crystal  symmetry  system  observed  functional  remark  result
Rh4S3OCl4  P3m1  -  -  r2SCAN+rVV10  -  lowest optical phonon at the zone centre (negative if imaginary) 132.1 cm⁻¹
Cr3Si-type Nb3Si  -  (111) in-plane biaxial strain of +2.4%  unstrained Nb3Si (Pm-3m): volume 18.79 Å³/atom (diffraction)  DFT-PBEsol  -  volume 16.5 Å³ per atom
RuO2F  Pnna  at 600 K  -  DFT-r2SCAN  -  lattice thermal conductivity within one 100 nm grain (a) 5.8 W/(m K); lattice thermal conductivity within one 100 nm grain (b) 2.5 W/(m K); lattice thermal conductivity within one 100 nm grain (c) 2.7 W/(m K)
Ag2SiTe2Se  Cmc21  holes  -  r2SCAN with spin–orbit coupling  The undoped crystal's own electrons and holes change the coefficient by 10 μV/K or more up to 10¹⁸ per cm³ at 600 K and up to 10¹⁹ at 900 K, and the second set's often at heavier doping and lower temperature too. Those values hang on the gap, and on giving electrons and holes the same relaxation time. r2SCAN usually makes a gap too narrow. HSE06 gives these bands a gap of 1.03 eV  highest power factor over relaxation time (300 K) 5.6 ×10¹⁰ W/(m K² s); highest power factor over relaxation time (600 K) 17 ×10¹⁰ W/(m K² s); highest power factor over relaxation time (900 K) 28 ×10¹⁰ W/(m K² s)
La3OS3  Pnma  -  -  DFT-r2SCAN  -  electrons per atom (filled shells, La 5d) 1.5; band centre from the valence band top (filled shells, La 5d) -4.06 eV; electrons per atom (filled shells, La 4f) 0.2; band centre from the valence band top (filled shells, La 4f) -3.52 eV; electrons per atom (filled shells, O 2p) 4.7; band centre from the valence band top (filled shells, O 2p) -4.71 eV
K3AlAs2  P-1  Si on Al's site, site 2i at 0.17 0.11 0.51  -  r2SCAN+rVV10 with HSE06 band edges  -  transition level above valence band (+1/0) 1.12 eV; transition level below conduction band (+1/0) 0.03 eV
FePd9Bi2  P4/mmm  -  -  DFT-r2SCAN  -  sizes of spin moments (with spin-orbit coupling, Fe) 3.63 μB; net spin moment (with spin-orbit coupling) 4.39 μB per formula unit
Ti2CAs  P63/mmc  -  -  DFT-r2SCAN  -  states at the Fermi level per eV per atom of its element (Ti 3d) 0.87; states at the Fermi level per eV per atom of its element (C 2p) 0.15; states at the Fermi level per eV per atom of its element (As 4s) 0.013; states at the Fermi level per eV per atom of its element (As 4p) 0.58
Rb2K2AuBr2Cl  P2/m  -  -  DFT-PBEsol  -  energy of formation -1.43 eV per atom
MnPdGe2  P2/m  -  -  DFT-r2SCAN  -  volume 16.3 Å³ per atom
Sr3Mg2Cu2Sb4  P-3m1  -  -  r2SCAN+rVV10  -  gap slope with pressure -23.2 meV/GPa; computed gap slope with log volume 1.12 eV; computed least direct gap slope with log volume -2.11 eV; hydrostatic bulk modulus 48.4 GPa
Ti2NbGa  Cmcm  -  -  DFT-r2SCAN  -  bulk modulus 138 GPa
MnFeAu2  I4/mmm  -  -  DFT-r2SCAN  -  net moment 0.00 μB per atom
Tl3Sc3HfS8  R-3m  -  -  r2SCAN shifted to the HSE06 gap  -  refractive index at long wavelengths 2.66; electronic permittivity 7.09; refractive index at 589 nm 2.93; birefringence at long wavelengths 0.048; birefringence at 589 nm 0.059; onset of direct absorption at 1 per μm 2.63 eV
LiCaBi  P-62m  -  -  r2SCAN+rVV10  -  hole mass (in the ab plane) 0.65 m_e; hole mass (along c) 0.19 m_e
CsKSnSe2S  C2/m  -  -  r2SCAN+rVV10  -  mean Bader basin volume (Cs) 39.9 Å³; mean Bader basin volume (K) 22.9 Å³; mean Bader basin volume (Sn) 20.3 Å³; mean Bader basin volume (Se) 44.8 Å³; mean Bader basin volume (S) 36.5 Å³
Ni2Pd2Au  Pmmm  1 + 1 superlattice  -  PBEsol+DMFT  -  largest lasting moment of a d shell in the paramagnet 0.724 μB; largest instantaneous moment of a d shell 1.050 μB
Te-Sb-S-Ge glass (13 at.% Sb, 6 at.% S and 5 at.% Ge, balance Te)  -  -  -  r2SCAN+rVV10  a learned potential made the glass  density 5.613 g/cm³; Young's modulus 22.030 GPa; mean coordination 2.453; mean bond length 2.798 Å; formation energy 0.050 eV/atom
Mo2AlSb3  P-4m2  on the lattice of Nb2AlSb3  -  optB88-vdW  -  density of states within about 0.2 eV of the Fermi level 0.914 states/eV per atom
RbInPaCl6  P-31c  -  -  r2SCAN+rVV10  -  mean Bader basin volume (Rb) 29.3 Å³; mean Bader basin volume (In) 32.6 Å³; mean Bader basin volume (Pa) 19.7 Å³; mean Bader basin volume (Cl) 35.4 Å³
La4HfN5  R-3m  -  -  DFT-r2SCAN  -  bulk modulus 152 GPa
Sr2MgIrO6  I4/m  -  -  DFT-r2SCAN  -  vibrational free energy (50 K) 61 meV/atom; vibrational free energy (100 K) 59 meV/atom; vibrational free energy (200 K) 48 meV/atom; vibrational free energy (298 K) 29 meV/atom; vibrational free energy (600 K) -66 meV/atom; vibrational free energy (1000 K) -247 meV/atom
Rb2U3WO12  C2/m  -  -  r2SCAN+U  -  electron density of states mass 36 m_e; effective density of conduction states at 300 K 5.4e+21 per cm³; distance to the next conduction band of its spin 0.00 eV; hole density of states mass 35 m_e; effective density of valence states at 300 K 5.2e+21 per cm³; distance to the next valence band of its spin 0.00 eV
NiSi3P4  I-42m  -  volume 17.22 Å³/atom (diffraction)  r2SCAN+rVV10  -  volume 17.2 Å³ per atom
Y5Sb4Se  Immm  -  -  r2SCAN+rVV10  -  bulk modulus 69 GPa
C2H10CdCl4N2 (ethylenediammonium tetrachlorocadmate)  P21/c  -  -  r2SCAN+rVV10  -  hole mass (at 2° from a) 0.81 m_e; hole mass (along b) 2.7 m_e; hole mass (at 2° from the normal to the ab plane) 2.8 m_e
Mg2SnGeN4  Pmn21  neutral N vacancy, site 4b at 0.23 0.82 0.11, N-rich  -  DFT-r2SCAN  -  unrelaxed formation energy 2.86 eV; change of net moment 1 μB
ZrP2O6F2  P-3m1  electron carriers  -  r2SCAN with spin–orbit coupling  -  Seebeck coefficient at 900 K (doping 1e+18 per cm³) -709 μV/K; Seebeck coefficient at 900 K (doping 1e+19 per cm³) -511 μV/K; Seebeck coefficient at 900 K (doping 1e+20 per cm³) -314 μV/K; Seebeck coefficient at 900 K (doping 1e+21 per cm³) -138 μV/K
SrPtAuAl2  P4/nmm  -  -  DFT-r2SCAN  -  states at the Fermi level per eV per atom of its element (Sr 4d) 0.61; states at the Fermi level per eV per atom of its element (Pt 5d) 0.24; states at the Fermi level per eV per atom of its element (Au 5d) 0.097; states at the Fermi level per eV per atom of its element (Al 3p) 0.61
B-tantala  C2/c  Pd in an interstitial position (Pd(i))  -  DFT-HSE06  further charges may be stable  zero phonon line (hole capture at charge +1) 2.62 eV; relaxation energy (hole capture at charge +1) 1.41 eV; mean phonon energy (hole capture at charge +1) 56 meV; lower bound on the Huang Rhys factor (hole capture at charge +1) 25.2; classical barrier to nonradiative capture (hole capture at charge +1) 0.26 eV; emission peak if radiative (hole capture at charge +1) 1.21 eV
KUSe2Cl  P21/m  -  -  r2SCAN+rVV10  -  net moment 0.40 μB per atom
Sr8Mg3FeMo4O24  C2/m  -  -  r2SCAN+U shifted to the HSE06 gap  -  refractive index at long wavelengths 2.35; electronic permittivity 5.53; refractive index at 589 nm 2.22; birefringence at long wavelengths 0.167; birefringence at 589 nm 0.256; onset of direct absorption at 1 per μm 1.29 eV